Computed values

At the PBEsol+DMFT level, PdCo [P3m1, No. 156] shows an electronic specific-heat coefficient γ of 39.74 mJ/(mol K²).
At the PBEsol+DMFT level, NiPtCo2Cu2 [P4/mmm, No. 123] shows an electronic specific-heat coefficient γ of 129.36 mJ/(mol K²).
According to PBEsol+DMFT, Fe2KS2 [I4/mmm, No. 139] has an electronic specific-heat coefficient γ of 5.635 mJ/(mol K²).
At the PBEsol+DMFT level, GaTiSc2 [P4/mmm, No. 123] shows an electronic specific-heat coefficient γ of 11.064 mJ/(mol K²).
According to PBEsol+DMFT, TaNbSi2C4 [P3m1, No. 156] has an electronic specific-heat coefficient γ of 7.048 mJ/(mol K²).
According to PBEsol+DMFT, AlCoFe2C [P4/mmm, No. 123] has an electronic specific-heat coefficient γ of 29.540 mJ/(mol K²).
At the PBEsol+DMFT level, Co4Ir2AlTi [Pmm2, No. 25] shows an electronic specific-heat coefficient γ of 48.160 mJ/(mol K²).
According to PBEsol+DMFT, ZnInNi2 [I4/mmm, No. 139] has an electronic specific-heat coefficient γ of 5.984 mJ/(mol K²).
According to PBEsol+DMFT, CsCl-type CoSi [Pm-3m, No. 221] (shear strain of +2.25% between the [001] and [110] directions) has an electronic specific-heat coefficient γ of 6.634 mJ/(mol K²). Experiment gives CoSi (P213) a Sommerfeld coefficient of 1 mJ/(mol K²) (at a low temperature, from the heat capacity, on a single crystal).
At the PBEsol+DMFT level, Ni2CuAl3 [P2/m] shows an electronic specific-heat coefficient γ of 3.570 mJ/(mol K²).
According to PBEsol+DMFT, Pt2Zr2VS10 [P-3m1, No. 164] has an electronic specific-heat coefficient γ of 55.16 mJ/(mol K²).
According to PBEsol+DMFT, Au2VTa5 [P-4m2, No. 115] has an electronic specific-heat coefficient γ of 61.888 mJ/(mol K²).
At the PBEsol+DMFT level, ZnCoV4 [P4/mmm, No. 123] shows an electronic specific-heat coefficient γ of 24.618 mJ/(mol K²).
According to PBEsol+DMFT, Ti3SnO [Pm-3m] has an electronic specific-heat coefficient γ of 36.510 mJ/(mol K²).
At the PBEsol+DMFT level, V4Mo [I4/m, No. 87] (in the MoFe4 lattice) shows an electronic specific-heat coefficient γ of 18.145 mJ/(mol K²).
According to PBEsol+DMFT, NbTaZrN [P4mm, No. 99] (superlattice, 1/1 stacking) has an electronic specific-heat coefficient γ of 5.636 mJ/(mol K²).
At the PBEsol+DMFT level, WTa2VC3 [R3m] shows an electronic specific-heat coefficient γ of 7.448 mJ/(mol K²).
According to PBEsol+DMFT, Al3Nb2 [C2/m, No. 12] has an electronic specific-heat coefficient γ of 5.675 mJ/(mol K²).
According to PBEsol+DMFT, Ni2GaS3 [Cc] has an electronic specific-heat coefficient γ of 21.642 mJ/(mol K²).
At the PBEsol+DMFT level, Y3FeAl5 [P-62m] (remark: not the ground state) shows an electronic specific-heat coefficient γ of 33.660 mJ/(mol K²).
At the PBEsol+DMFT level, a Cu8Co(101) slab [I4/mmm, No. 139] (t_film = 9.7 Å) shows an electronic specific-heat coefficient γ of 33.210 mJ/(mol K²).
According to PBEsol+DMFT, Mo2N [R-3m, No. 166] has an electronic specific-heat coefficient γ of 4.746 mJ/(mol K²).
At the PBEsol+DMFT level, Al3CuRh2Pt2 [Pmmm, No. 47] (superlattice, 3/3 stacking) shows an electronic specific-heat coefficient γ of 5.024 mJ/(mol K²).
According to PBEsol+DMFT, the (10-11) surface of Co3Ge2 [R-3m] (4.2 Å film) has an electronic specific-heat coefficient γ of 64.75 mJ/(mol K²).